Simulation summary

When half-Heusler YPdSb (F-43m) is calculated with r2SCAN, the vibrational entropy (50 K) is 12.6 J/(mol K), the vibrational entropy (100 K) is 42.0 J/(mol K), the vibrational entropy (200 K) is 86.1 J/(mol K), the vibrational entropy (298 K) is 114.3 J/(mol K), the vibrational entropy (600 K) is 165.6 J/(mol K) and the vibrational entropy (1000 K) is 203.7 J/(mol K). We ran r2SCAN on Ca6Cu2Sn7 (C2/m) and found that its vibrational entropy (50 K) is 81 J/(mol K), its vibrational entropy (100 K) is 236 J/(mol K), its vibrational entropy (200 K) is 459 J/(mol K), its vibrational entropy (298 K) is 600 J/(mol K), its vibrational entropy (600 K) is 858 J/(mol K) and its vibrational entropy (1000 K) is 1047 J/(mol K). When PtTe (R-3m) is measured, the standard entropy is 81.22 J/(mol K) (298.15 K, third-law entropy from heat capacity). We ran r²SCAN+rVV10 on PtTe (R-3m, No. 166) and found that its vibrational entropy (50 K) is 12.4 J/(mol K), its vibrational entropy (100 K) is 33.2 J/(mol K), its vibrational entropy (200 K) is 63.0 J/(mol K), its vibrational entropy (298 K) is 81.8 J/(mol K), its vibrational entropy (600 K) is 116.2 J/(mol K) and its vibrational entropy (1000 K) is 141.4 J/(mol K). In the lab, Bi (R-3m) shows a standard entropy of 56.74 J/(mol K) (298.15 K). We ran r²SCAN+rVV10 on rhombohedral Bi (R-3m, No. 166) and found that its vibrational entropy (50 K) is 14.3 J/(mol K), its vibrational entropy (100 K) is 28.4 J/(mol K), its vibrational entropy (200 K) is 44.7 J/(mol K), its vibrational entropy (298 K) is 54.5 J/(mol K), its vibrational entropy (600 K) is 71.8 J/(mol K) and its vibrational entropy (1000 K) is 84.6 J/(mol K). Experiment gives WO3 (P21/c) a standard entropy of 75.898 J/(mol K) (298 K). When monoclinic WO₃ (P2₁/c, No. 14) is calculated with r2SCAN, the vibrational entropy (50 K) is 5.6 J/(mol K), the vibrational entropy (100 K) is 19.2 J/(mol K), the vibrational entropy (200 K) is 50.0 J/(mol K), the vibrational entropy (298 K) is 76.0 J/(mol K), the vibrational entropy (600 K) is 133.6 J/(mol K) and the vibrational entropy (1000 K) is 181.2 J/(mol K). When KPb₂Cl₅ (P2₁/c, No. 14) is calculated with r²SCAN+rVV10, the vibrational entropy (50 K) is 62.4 J/(mol K), the vibrational entropy (100 K) is 151.2 J/(mol K), the vibrational entropy (200 K) is 271.2 J/(mol K), the vibrational entropy (298 K) is 348.0 J/(mol K), the vibrational entropy (600 K) is 484.8 J/(mol K) and the vibrational entropy (1000 K) is 586.4 J/(mol K). We ran r2SCAN on NaCu3Ru4O12 (Im-3) and found that its vibrational entropy (50 K) is 12 J/(mol K), its vibrational entropy (100 K) is 72 J/(mol K), its vibrational entropy (200 K) is 222 J/(mol K), its vibrational entropy (298 K) is 358 J/(mol K), its vibrational entropy (600 K) is 658 J/(mol K) and its vibrational entropy (1000 K) is 902 J/(mol K). We ran r2SCAN on DyMoB₄ (Pbam, No. 55) and found that its vibrational entropy (50 K) is 3.6 J/(mol K), its vibrational entropy (100 K) is 17.4 J/(mol K), its vibrational entropy (200 K) is 51.0 J/(mol K), its vibrational entropy (298 K) is 84.6 J/(mol K), its vibrational entropy (600 K) is 166.2 J/(mol K) and its vibrational entropy (1000 K) is 237.0 J/(mol K). We ran r²SCAN+rVV10 on ordered SrAgSb₀.₅P₀.₅ (P-6m2, No. 187) and found that its vibrational entropy (50 K) is 21.3 J/(mol K), its vibrational entropy (100 K) is 54.0 J/(mol K), its vibrational entropy (200 K) is 99.0 J/(mol K), its vibrational entropy (298 K) is 127.5 J/(mol K), its vibrational entropy (600 K) is 178.8 J/(mol K) and its vibrational entropy (1000 K) is 216.9 J/(mol K). When NiIrSbO6 (P42nm) is calculated with r²SCAN+U, the vibrational entropy (50 K) is 6.3 J/(mol K), the vibrational entropy (100 K) is 29.7 J/(mol K), the vibrational entropy (200 K) is 90.9 J/(mol K), the vibrational entropy (298 K) is 147.6 J/(mol K), the vibrational entropy (600 K) is 278.1 J/(mol K) and the vibrational entropy (1000 K) is 386.1 J/(mol K). When La(BF4)3 (P63/m) is calculated with r2SCAN, the vibrational entropy (50 K) is 46 J/(mol K), the vibrational entropy (100 K) is 125 J/(mol K), the vibrational entropy (200 K) is 253 J/(mol K), the vibrational entropy (298 K) is 352 J/(mol K), the vibrational entropy (600 K) is 574 J/(mol K) and the vibrational entropy (1000 K) is 762 J/(mol K). We ran r²SCAN+rVV10 on InAsS₄ (I-4, No. 82) and found that its vibrational entropy (50 K) is 27.0 J/(mol K), its vibrational entropy (100 K) is 69.6 J/(mol K), its vibrational entropy (200 K) is 138.6 J/(mol K), its vibrational entropy (298 K) is 189.6 J/(mol K), its vibrational entropy (600 K) is 287.4 J/(mol K) and its vibrational entropy (1000 K) is 362.4 J/(mol K). We ran r2SCAN on Zn₂SiSe₄ (I-42m, No. 121) and found that its vibrational entropy (50 K) is 30.8 J/(mol K), its vibrational entropy (100 K) is 87.5 J/(mol K), its vibrational entropy (200 K) is 177.1 J/(mol K), its vibrational entropy (298 K) is 239.4 J/(mol K), its vibrational entropy (600 K) is 355.6 J/(mol K) and its vibrational entropy (1000 K) is 443.8 J/(mol K). We ran r2SCAN on defect chalcopyrite MnGa₂Se₄ and found that its vibrational entropy (50 K) is 35.0 J/(mol K), its vibrational entropy (100 K) is 94.5 J/(mol K), its vibrational entropy (200 K) is 189.0 J/(mol K), its vibrational entropy (298 K) is 253.4 J/(mol K), its vibrational entropy (600 K) is 371.7 J/(mol K) and its vibrational entropy (1000 K) is 459.9 J/(mol K). We ran r²SCAN+rVV10 on Rb5Au3O2 (Pbam) and found that its vibrational entropy (50 K) is 128 J/(mol K), its vibrational entropy (100 K) is 249 J/(mol K), its vibrational entropy (200 K) is 396 J/(mol K), its vibrational entropy (298 K) is 488 J/(mol K), its vibrational entropy (600 K) is 657 J/(mol K) and its vibrational entropy (1000 K) is 783 J/(mol K). We ran r2SCAN on Ca₂Ta₂O₇ (C2/m, No. 12) and found that its vibrational entropy (50 K) is 21 J/(mol K), its vibrational entropy (100 K) is 66 J/(mol K), its vibrational entropy (200 K) is 158 J/(mol K), its vibrational entropy (298 K) is 235 J/(mol K), its vibrational entropy (600 K) is 399 J/(mol K) and its vibrational entropy (1000 K) is 532 J/(mol K). We ran r²SCAN+U on cordylite (NaBaCe₂(CO₃)₄F) and found that its vibrational entropy (50 K) is 40 J/(mol K), its vibrational entropy (100 K) is 136 J/(mol K), its vibrational entropy (200 K) is 307 J/(mol K), its vibrational entropy (298 K) is 435 J/(mol K), its vibrational entropy (600 K) is 710 J/(mol K) and its vibrational entropy (1000 K) is 947 J/(mol K). We ran r2SCAN on K₄PbO₄ (P-1, No. 2) and found that its vibrational entropy (50 K) is 36.0 J/(mol K), its vibrational entropy (100 K) is 103.5 J/(mol K), its vibrational entropy (200 K) is 213.3 J/(mol K), its vibrational entropy (298 K) is 289.8 J/(mol K), its vibrational entropy (600 K) is 437.4 J/(mol K) and its vibrational entropy (1000 K) is 549.9 J/(mol K). When SrVO₃ (I4/mcm, No. 140) is calculated with r²SCAN+U, the vibrational entropy (50 K) is 6.0 J/(mol K), the vibrational entropy (100 K) is 25.0 J/(mol K), the vibrational entropy (200 K) is 68.5 J/(mol K), the vibrational entropy (298 K) is 105.0 J/(mol K), the vibrational entropy (600 K) is 182.0 J/(mol K) and the vibrational entropy (1000 K) is 243.5 J/(mol K). When BaB12H12 (P31c) is calculated with r2SCAN, the vibrational entropy (50 K) is 22 J/(mol K), the vibrational entropy (100 K) is 57 J/(mol K), the vibrational entropy (200 K) is 118 J/(mol K), the vibrational entropy (298 K) is 185 J/(mol K), the vibrational entropy (600 K) is 408 J/(mol K) and the vibrational entropy (1000 K) is 645 J/(mol K). When AgHg3SbO6 (R-3c) is calculated with r2SCAN, the vibrational entropy (50 K) is 72 J/(mol K), the vibrational entropy (100 K) is 145 J/(mol K), the vibrational entropy (200 K) is 257 J/(mol K), the vibrational entropy (298 K) is 340 J/(mol K), the vibrational entropy (600 K) is 512 J/(mol K) and the vibrational entropy (1000 K) is 647 J/(mol K). When Bi₂Se₂S (R3m, No. 160) is calculated with r²SCAN+rVV10, the vibrational entropy (50 K) is 38.5 J/(mol K), the vibrational entropy (100 K) is 93.0 J/(mol K), the vibrational entropy (200 K) is 168.0 J/(mol K), the vibrational entropy (298 K) is 215.5 J/(mol K), the vibrational entropy (600 K) is 301.0 J/(mol K) and the vibrational entropy (1000 K) is 364.5 J/(mol K). When Sr2ZnIrO6 (I4/m) is calculated with r2SCAN, the vibrational entropy (50 K) is 20 J/(mol K), the vibrational entropy (100 K) is 71 J/(mol K), the vibrational entropy (200 K) is 167 J/(mol K), the vibrational entropy (298 K) is 242 J/(mol K), the vibrational entropy (600 K) is 397 J/(mol K) and the vibrational entropy (1000 K) is 520 J/(mol K). We ran r²SCAN+U+rVV10 on chalcophanite (ZnMn₃O₇·3H₂O) and found that its vibrational entropy (50 K) is 12 J/(mol K), its vibrational entropy (100 K) is 50 J/(mol K), its vibrational entropy (200 K) is 156 J/(mol K), its vibrational entropy (298 K) is 260 J/(mol K), its vibrational entropy (600 K) is 504 J/(mol K) and its vibrational entropy (1000 K) is 716 J/(mol K).